Formula; Symmetry; System; measured; Functional; Remark; Result
ZnGeO3; Amm2; -; -; PET-OMAD-S (machine-learned potential); -; energy difference ΔE with respect to the R-3 phase 82.05 meV atom⁻¹
rhombohedral SnCdAsP; No. 160; (10-11)-oriented surface, top layer Cd, then P; -; r²SCAN+rVV10; -; electron work function 4.6 eV
monoclinic AgSiTeO6; No. 15; (110)-oriented surface, top layer Si, then 2 O (out of TeO2), O, O, Te (out of TeO2) and Ag2O4, from the bulk band edges; -; r2SCAN; -; surface electron affinity (EA) 5.6 eV
rhombohedral HfPbO3; No. 160; -2.25% biaxial strain in the (0001) plane; -; WC; -; "strain energy E_s 13.27 meV atom⁻¹; mean biaxial stress (tension positive) -6.556 GPa"
monoclinic Ti6As2O; No. 12; -; -; r2SCAN; -; "width of the hyperbolic region 0.00 eV; absorptive part ε_2 of the interband dielectric function averaged from 800 to 2500 nm 36"
tetragonal InRh5Zr2B2; No. 127; -; -; r2SCAN; -; absorptive part ε_2 of the interband dielectric function averaged from 800 to 2500 nm 24
Ag6ZnSn; P-1; -; -; r2SCAN; -; "absorption cross section per unit volume of a small sphere in water from 400 to 700 nm 18 μm²/μm³; absorption cross section per unit volume of a small sphere in water from 700 to 1350 nm 2.6 μm²/μm³"
CdGa4As4S; R3m; temperature: 300; -; Boltzmann equation in r²SCAN; -; "orientationally averaged κ_lat at 300 K from r2SCAN 16.03 W m⁻¹ K⁻¹; lattice thermal conductivity along the least conductive direction at 300 K (BTE, r2SCAN) 9.42 W m⁻¹ K⁻¹; κ_L,max/κ_L,min at 300 K (r2SCAN, BTE) 2.05; mean relative phonon linewidth at 300 K (BTE, r2SCAN) 0.70 %; off-diagonal share of the lattice thermal conductivity at 300 K from r2SCAN Boltzmann transport 0.69 %"
pyrite-type PtAs2(110) with a SiC(110) (F-43m) overlayer, lattice match 2; -; -; -; r²SCAN+rVV10; -; "W_sep 3.16 J m⁻²; minimum atom–atom distance between film and substrate 1.92 angstrom; potential step due to the interface dipole 0.468 eV"
triclinic Cu2NiMn3P6O24; No. 1; -; -; r²SCAN+U; -; maximum sphere-projected spin moment 2.57 μB
trigonal Ge3Te2Se; No. 156; -; -; r²SCAN + spin-orbit coupling; The undoped crystal's own electrons and holes change the coefficient by 10 μV/K or more up to 10¹⁸ per cm³ at 600 K and up to 10¹⁹ at 900 K, and the second set's often at heavier doping and lower temperature too. Those values, of which some even have their sign reversed, hang on the gap, and on giving electrons and holes the same relaxation time. r2SCAN usually makes a gap too narrow. HSE06 gives these bands a gap of 0.57 eV; "intrinsic S at 600 K -120 μV/K; intrinsic S at 900 K -103 μV/K"
triclinic Sn4SiCGe4; No. 1; -; -; PET-MAD-S 1.6 (machine-learned potential); -; bulk modulus K 68 GPa
rhombohedral InNaSe2; No. 166; -; -; HSE06 + spin-orbit coupling; -; intrinsic thermopower at 900 K with a scattering rate proportional to the density of states -982 μV/K
hexagonal Zn3YN3; No. 194; at 600 K; -; r2SCAN; -; "κ_lat (a axis) 3.5 W m⁻¹ K⁻¹; lattice thermal conductivity κ_l in the b direction 3.5 W m⁻¹ K⁻¹; κ_L,c 2.7 W m⁻¹ K⁻¹"
orthorhombic Pd2RhTi3; No. 47; -; -; r2SCAN; -; "modulus of elasticity in shear 58.0 GPa; tensile modulus 157 GPa; lateral contraction ratio ν 0.35; density 8.36 g/cm^3; bulk modulus B 174 GPa; universal anisotropic index 0.88"
tetragonal MoV; No. 123; 3 + 3 superlattice; -; r2SCAN; -; "density 8.460 g/cm^3; average nearest-neighbor distance 2.644 angstrom; a-axis lattice constant 3.079 angstrom; c-axis length 9.123 angstrom; average bond length from Mo to its 8 closest atoms 2.679 angstrom; average bond length from V to its 8 closest atoms 2.633 angstrom"
YNi2GaSi; P4/nmm; -; -; r2SCAN; -; "resistivity temperature coefficient α at 300 K 0.37 % per K; resistivity ρ at T = 77 K 3.5 micro-ohm cm; electrical resistivity ρ at 300 K of a 8 nm wire oriented along the most favourable of the three axes 29 micro-ohm cm; current-weighted electron mean free path at 300 K 5.1 nm; Drude relaxation time at 300 K 9.3 fs; carrier thermal conductivity at 300 K according to the Wiedemann–Franz law 33 W m⁻¹ K⁻¹"
KCoTc2O8; P-3; -; -; r²SCAN+U; -; "average net Bader charge per K atom 0.89 e; average net Bader charge per Co atom 1.48 e; average net Bader charge per Tc atom 2.50 e; average net Bader charge per O atom -0.92 e"
Pb2Cu3B4O11; P2/c; -; volume 11.62 Å³/atom (153 K, diffraction); r²SCAN+U; -; mean atomic volume 12 Å3/atom
tetragonal Ga3Pt4MnCa2; No. 115; -; -; r2SCAN; -; abs(m_spin) on Mn (SOC) 3.96 μB
rhombohedral LiSbS2; No. 148; (10-11)-oriented surface, top layer Sb, then S; -; r2SCAN; -; direction-averaged surface stress (tensile positive) 0.0 N/m
AuCr2Se4; Fd-3m; -; -; r2SCAN; -; total magnetic moment per atom 0.8 μB/atom
tetragonal TaZrScO6; No. 102; -; -; HSE06; without LO-TO splitting; highest-frequency Γ mode without LO–TO splitting 841 cm^-1
C15H16IN3O5; P-1; -; -; r²SCAN+rVV10; -; "zz component of the I electric-field-gradient tensor in its principal axis system 103 ×10²¹ V/m²; EFG asymmetry parameter η at the I site 0.03; magnitude of e²qQ/h at the I site 1713 MHz; max. NQR freq. (I) 514 MHz"